{"compound": "Cd5Sn3Se8", "space_group": "R-3m", "system": "(0001) biaxial strain, ε = -1.5%", "method": "PBEsol", "remark": "without LO-TO splitting", "top zone-centre optical mode [cm^-1]": 157}
{"compound": "Ge7STe6", "space_group": "R-3m", "method": "SevenNet-0 (machine-learned potential)", "remark": "without LO-TO splitting", "top zone-centre optical mode [cm^-1]": 184}
{"compound": "hexagonal diamond Si", "system": "(11-20) biaxial strain, ε = -1%", "measured": "unstrained Si (4-layer polytype, P63/mmc): highest zone-centre phonon 516 cm⁻¹ (powder, Raman at room temperature)", "method": "HSE06", "remark": "without LO-TO splitting", "top zone-centre optical mode [cm^-1]": 532}
{"compound": "LaBr2", "space_group": "R3m", "system": "(0001) biaxial strain, ε = -1.2%", "method": "rVV10", "remark": "without LO-TO splitting", "top zone-centre optical mode [cm^-1]": 182}
{"compound": "NbCoGe", "space_group": "Pnma", "method": "r2SCAN", "remark": "without LO-TO splitting", "top zone-centre optical mode [cm^-1]": 318}
{"compound": "K2LaTlI6", "space_group": "R3", "system": "in the K2YTlI6 lattice", "method": "r2SCAN", "remark": "without LO-TO splitting", "top zone-centre optical mode [cm^-1]": 131}
{"compound": "Mg6La4LiAg", "space_group": "Fmm2", "method": "SevenNet-l3i5 (machine-learned potential)", "remark": "without LO-TO splitting", "top zone-centre optical mode [cm^-1]": 242}
{"compound": "Pt6AuSb", "space_group": "Fm-3m", "method": "PET-OMat-S (machine-learned potential)", "remark": "without LO-TO splitting", "top zone-centre optical mode [cm^-1]": 172}
{"compound": "BaYTe2F", "space_group": "P4/mmm", "method": "PET-MAD-S 1.6+D3(BJ) (machine-learned potential)", "remark": "without LO-TO splitting", "top zone-centre optical mode [cm^-1]": 379}
{"compound": "K3Rb3H4Cl2", "space_group": "C2", "method": "PET-MAD-S 1.6 (machine-learned potential)", "remark": "without LO-TO splitting", "top zone-centre optical mode [cm^-1]": 635}
{"compound": "SrGaTaSe5", "space_group": "C2/c", "method": "SevenNet-l3i5 (machine-learned potential)", "remark": "without LO-TO splitting", "top zone-centre optical mode [cm^-1]": 277}
{"compound": "KNa2ZnH5", "space_group": "Immm", "system": "(001) biaxial strain, ε = -1.5%", "method": "r2SCAN", "remark": "without LO-TO splitting", "top zone-centre optical mode [cm^-1]": 1350}
{"compound": "Zn2PAt", "space_group": "I-42d", "method": "PET-MAD-S 1.6+D3(BJ) (machine-learned potential)", "remark": "without LO-TO splitting", "top zone-centre optical mode [cm^-1]": 397}
{"compound": "Ba2AgPtO6", "space_group": "I4/m", "method": "r2SCAN", "remark": "without LO-TO splitting", "top zone-centre optical mode [cm^-1]": 570}
{"compound": "TiCuAl2", "space_group": "P4/mmm", "system": "in the ScCuAl2 lattice", "method": "HSE06", "remark": "without LO-TO splitting", "top zone-centre optical mode [cm^-1]": 308}
{"compound": "HfZrNb2Ge2", "space_group": "I4mm", "method": "r2SCAN", "remark": "without LO-TO splitting", "top zone-centre optical mode [cm^-1]": 290}
{"compound": "LiVN2", "space_group": "I-42d", "method": "HSE06", "remark": "without LO-TO splitting", "top zone-centre optical mode [cm^-1]": 957}
{"compound": "Zr2Ir3Cd2", "space_group": "R-3m", "system": "[1-100] axis strained by +2.4%, remaining dimensions unchanged", "method": "PET-OMat-S (machine-learned potential)", "remark": "without LO-TO splitting", "top zone-centre optical mode [cm^-1]": 185}
{"compound": "Ti2WIn", "space_group": "P4/mmm", "system": "[110] axis strained uniaxially by +1%", "method": "HSE06", "remark": "without LO-TO splitting", "top zone-centre optical mode [cm^-1]": 306}
{"compound": "HgScAu2Si2", "space_group": "P-6m2", "system": "(0001) biaxial strain, ε = +4.5%", "method": "HSE06", "remark": "without LO-TO splitting", "top zone-centre optical mode [cm^-1]": 291}
{"compound": "RbMg4As3", "space_group": "P4/mmm", "method": "PET-OMAD-S+D3(BJ) (machine-learned potential)", "remark": "without LO-TO splitting", "top zone-centre optical mode [cm^-1]": 317}
{"compound": "NiCuIn4", "space_group": "P4/mmm", "method": "PET-OMat-S (machine-learned potential)", "remark": "without LO-TO splitting", "top zone-centre optical mode [cm^-1]": 175}
{"compound": "SrTiO3", "space_group": "R-3", "measured": "SrTiO3 (cubic perovskite, Pm-3m): highest zone-centre phonon 544 cm⁻¹ (single crystal, 300 K, infrared ellipsometry)", "method": "PBEsol", "remark": "without LO-TO splitting", "top zone-centre optical mode [cm^-1]": 689}
{"compound": "HfTi2N2", "space_group": "Immm", "method": "HSE06", "remark": "without LO-TO splitting", "top zone-centre optical mode [cm^-1]": 627}
{"compound": "CsRbAu2O4", "space_group": "Amm2", "method": "PBEsol", "remark": "without LO-TO splitting", "top zone-centre optical mode [cm^-1]": 599}
{"compound": "Li2FeBr4", "space_group": "Cmmm", "method": "r2SCAN+U", "remark": "without LO-TO splitting", "top zone-centre optical mode [cm^-1]": 311}
{"compound": "ordered In0.5Al0.5Sb", "space_group": "R3m", "system": "[11-20] axis strained uniaxially by +0.8%", "method": "PBEsol", "remark": "without LO-TO splitting", "top zone-centre optical mode [cm^-1]": 313}
{"compound": "Cs3NiCl5", "space_group": "C2/m", "method": "r2SCAN+U+rVV10", "remark": "has imaginary modes; without LO-TO splitting", "top zone-centre optical mode [cm^-1]": 313}
{"compound": "Ba3In2P4", "space_group": "Pnnm", "method": "r2SCAN+rVV10", "remark": "without LO-TO splitting", "top zone-centre optical mode [cm^-1]": 314}
{"compound": "Cd3HgSeTe3", "space_group": "R3m", "method": "HSE06", "remark": "without LO-TO splitting", "top zone-centre optical mode [cm^-1]": 169}
{"compound": "ordered Sr0.5Ca0.5O", "space_group": "Pnma", "method": "rigid-ion Morse (force field)", "remark": "without LO-TO splitting", "top zone-centre optical mode [cm^-1]": 637}
{"compound": "low cristobalite (SiO2)", "measured": "highest zone-centre phonon 1196 cm⁻¹ (powder, infrared spectroscopy)", "method": "PBEsol", "remark": "without LO-TO splitting", "top zone-centre optical mode [cm^-1]": 1184}